Simulation summary

* cubic ZnO₂: DD-r²SCANH calculated band gap Eg 5.4 eV; vs experiment: ZnO2 (Pa-3): band gap 4.5 eV (nanostructure, optical measurement)
* Rb₂KRhF₆ [#87]: r²SCAN Vzz(Rb) -2.28 ×10²¹ V/m², electric field gradient asymmetry η at the rubidium nucleus 0.00, Rb NQCC (absolute value) 7.37 MHz, highest Rb NQR frequency 3.69 MHz, Vzz(K) 0.20 ×10²¹ V/m², electric field gradient asymmetry η at the potassium nucleus 0.00
* hexagonal ZrP [#194], (10-11) slab, outermost layer half a layer of P, subsurface P and Zr: r²SCAN perpendicular relaxation of the outermost phosphorus atoms away from the slab's central plane 0.03 angstrom
* Co₂Pt₃Zn [#123]: r²SCAN real part of the dielectric constant at a wavelength of 633 nm -3.5, imaginary part of the dielectric constant at a wavelength of 633 nm 23
* Mg₆HfS₈ [#225]: r²SCAN αh 2.56, Eb (hole polaron) 123 meV, average energy of the polar longitudinal-optic modes 46 meV
* Bi5Al3Cl12 [R-3c]: r²SCAN+rVV10 shear modulus μ 5.5 GPa, Young's modulus E 15.1 GPa, Poisson ratio (ν) 0.37, crystallographic density Dx 4.33 g/cm^3, bulk modulus B 20.1 GPa, AU 2.0
* Fe6Ga2C [P4/mmm]: r²SCAN total magnetic moment per atom 0.6 μB/atom
* TbIrSi₃ [#107]: r²SCAN optical reflectivity R at 450 nm 54 %, optical reflectivity R at 550 nm 53 %, optical reflectivity R at 633 nm 56 %, optical reflectivity R at 650 nm 56 %